Laboratory data

formula, source, unit cell volume
"SrAl4 (I4/mmm, Z = 2, single crystal, 293 K, single-crystal X-ray diffraction)", lab-measured, "227.3 Å³, or 22.73 Å³ per atom"
"La3BC2Br2 (Pnma, 32 atoms per cell, diffraction)", lab-measured, "704.2 Å³, or 22.01 Å³ per atom"
"VAgP2Se6 (C2, 20 atoms per cell, diffraction)", lab-measured, "466.9 Å³, or 23.35 Å³ per atom"
"MnFe2O4 (partially inverse spinel, Fd-3m, Z = 8)", lab-measured, "615.6 Å³, or 10.99 Å³ per atom"
"Ba2CdTe3 (Pnma, Z = 4, 293 K, diffraction)", lab-measured, "892.9 Å³, or 37.20 Å³ per atom"
"ScVO4 (I41/amd, Z = 4, powder X-ray diffraction)", lab-measured, "281.8 Å³, or 11.74 Å³ per atom"
"NiH16C6S2N6 (P-1, 31 atoms per cell, 180 K, diffraction)", lab-measured, "298.3 Å³, or 9.62 Å³ per atom"
"WS2 (molybdenite, P63/mmc, Z = 2)", lab-measured, "104.9 Å³, or 17.49 Å³ per atom"
"TiO2 (rutile, P42/mnm, Z = 2)", lab-measured, "62.48 Å³, or 10.41 Å³ per atom"
"Eu3Ni13B2 (P6/mmm, 18 atoms per cell, 298 K)", lab-measured, "233.9 Å³, or 12.99 Å³ per atom"
"MnFe2O4 (Fd-3m, Z = 8, diffraction)", lab-measured, "617.4 Å³, or 11.02 Å³ per atom"
"TlNO2 (P3121, 12 atoms per cell, neutron powder diffraction)", lab-measured, "195.3 Å³, or 16.27 Å³ per atom"
"K4Na2H18PdI2O20 (P-1, 47 atoms per cell, diffraction)", lab-measured, "505.2 Å³, or 10.75 Å³ per atom"
"Nb3Sn (beta-W type, Pm-3n, 8 atoms per cell, 75.1 at.% Nb)", lab-measured, "148 Å³, or 18.50 Å³ per atom"
"RbBr (fcc, Fm-3m, 8 atoms per cell, 298 K)", lab-measured, "326.9 Å³, or 40.87 Å³ per atom"
"BaFe4Sb12 (filled skutterudite, Im-3, Z = 2)", lab-measured, "778.7 Å³, or 22.90 Å³ per atom"
"USeO (P4/nmm, Z = 2, 113 K, diffraction)", lab-measured, "104.9 Å³, or 17.48 Å³ per atom"
"TbAsO4 (zircon, I41/amd, 24 atoms per cell)", lab-measured, "320.5 Å³, or 13.35 Å³ per atom"
"Ga2PdI8 (C2/m, Z = 2, diffraction)", lab-measured, "872.7 Å³, or 39.67 Å³ per atom"
"Sb (R-3m, hexagonal axes, 6 atoms per cell, 299 K, diffraction)", lab-measured, "181.2 Å³, or 30.21 Å³ per atom"
"LuTiGe (P4/nmm, 6 atoms per cell, powder X-ray diffraction)", lab-measured, "118.7 Å³, or 19.78 Å³ per atom"
"Mn2Mo3O8 (P63mc, 26 atoms per cell, 298 K, X-ray powder diffraction)", lab-measured, "299.4 Å³, or 11.51 Å³ per atom"
"AlAgO2 (Pna21, Z = 4, diffraction)", lab-measured, "203.8 Å³, or 12.73 Å³ per atom"
"PrTiO3 (orthorhombic perovskite, Pnma, 20 atoms per cell, Pbnm setting)", lab-measured, "243.9 Å³, or 12.20 Å³ per atom"